Simulation summary

Task: estimate the PET-OMat-S (machine-learned potential) result for Ga6Zr2Sc (P6/mmm) (remark: doubtful: it relaxed to a cell whose proportions differ from the given one's by over 8%).
Answer: mean atomic volume 18 Å^3/atom

Q: What does r2SCAN give for AlAg3B8 (P6/mmm)?
A: The mean atomic volume is 10 Å^3/atom.

Q: What does r²SCAN+U give for Fe9P8O32 (P-1)?
A: The mean atomic volume is 13 Å^3/atom.

Q: What does r2SCAN give for TiMn2Na3S6 (C2/m)?
A: The mean atomic volume is 19 Å^3/atom.

Q: What does PET-OMat-S (machine-learned potential) give for ZrGe2C3 (Imm2)?
A: The mean atomic volume is 14 Å^3/atom.

Task: estimate the r2SCAN result for ZrNbC2 (I41/amd).
Answer: mean atomic volume 12 Å^3/atom

Q: What does r2SCAN give for Cs2AgBiCl6 double perovskite (Fm-3m)?
A: The mean atomic volume is 32 Å^3/atom.
In the lab, Cs2AgBiCl6 (Fm-3m) shows a volume of 31.43 Å³/atom (293 K, diffraction).

Task: estimate the HSE06 result for Cd3Mg2SSe4 (R3m).
Answer: mean atomic volume 27 Å^3/atom

Task: estimate the r2SCAN result for Sn3PtY3 (C2/m).
Answer: mean atomic volume 25 Å^3/atom

Q: What does r2SCAN give for Mo2VNbB4 (Amm2)?
A: The mean atomic volume is 10 Å^3/atom.

Task: estimate the r2SCAN result for GaPtCoTi (I-4m2) (at 4 gigapascals).
Answer: mean atomic volume 13 Å^3/atom

Task: estimate the HSE06 result for full-Heusler Ru2VSi (at 7.5 gigapascals) (remark: not the ground state).
Answer: mean atomic volume 12 Å^3/atom

Q: What does vdW-DF-C09 give for Zn3HgCd2S6 (P3m1)?
A: The mean atomic volume is 22 Å^3/atom.

Task: estimate the r²SCAN+U result for CrPoO2 (R-3m).
Answer: mean atomic volume 15 Å^3/atom

Q: What does r2SCAN give for PdPt5V4 (P4/mmm)?
A: The mean atomic volume is 14 Å^3/atom.

Q: What does r2SCAN give for zinc blende BePo?
A: The mean atomic volume is 25 Å^3/atom.

Q: What does r²SCAN+U+rVV10 give for PbMnSn2Cl8 (P-1)?
A: The mean atomic volume is 28 Å^3/atom.

Task: estimate the r2SCAN result for RuB2 (Pmmn).
Answer: mean atomic volume 9 Å^3/atom
Measurements on RuB2 (Pmmn) find a volume of 8.97 Å³/atom (diffraction).

Task: estimate the r²SCAN+rVV10 result for RhAgTe4 (P2/m).
Answer: mean atomic volume 26 Å^3/atom

Task: estimate the r2SCAN result for BeAl2SiO6 (Pmna).
Answer: mean atomic volume 9 Å^3/atom

Task: estimate the r2SCAN result for Cu4Pd15Fe (P4/mmm).
Answer: mean atomic volume 14 Å^3/atom

Task: estimate the r2SCAN result for In5PtZr (P4/mmm).
Answer: mean atomic volume 22 Å^3/atom

Task: estimate the r2SCAN result for Nb2TaMo6 (C2/m) (-3% uniaxial strain along [100]).
Answer: mean atomic volume 16 Å^3/atom

Task: estimate the r2SCAN result for Nd6O7Se2 (P2/m).
Answer: mean atomic volume 19 Å^3/atom

Task: estimate the r²SCAN+rVV10 result for Sn4Te5 (P-3m1).
Answer: mean atomic volume 32 Å^3/atom

Task: estimate the PBEsol result for CuRb2Po2 (Ibam).
Answer: mean atomic volume 39 Å^3/atom

Q: What does Tersoff (force field) give for SiO2 (Cc)?
A: The mean atomic volume is 16 Å^3/atom.
Experiment gives it a volume of 14.74 Å³/atom (diffraction).

Task: estimate the Stillinger-Weber (force field) result for ZnCdHg3S2Te3 (Pm).
Answer: mean atomic volume 29 Å^3/atom

Q: What does HSE06 give for Al2GaSb3 (I-4m2) (at 1.5 gigapascals)?
A: The mean atomic volume is 28 Å^3/atom.

Q: What does r2SCAN give for ScCu2GdO2Se2 (P4mm)?
A: The mean atomic volume is 16 Å^3/atom.

Q: What does MS-B86bl give for PdTa2 (P4/nmm) (at 2 gigapascals)?
A: The mean atomic volume is 17 Å^3/atom.

Q: What does r2SCAN give for IrAg2Sr2O6 (C2/m)?
A: The mean atomic volume is 18 Å^3/atom.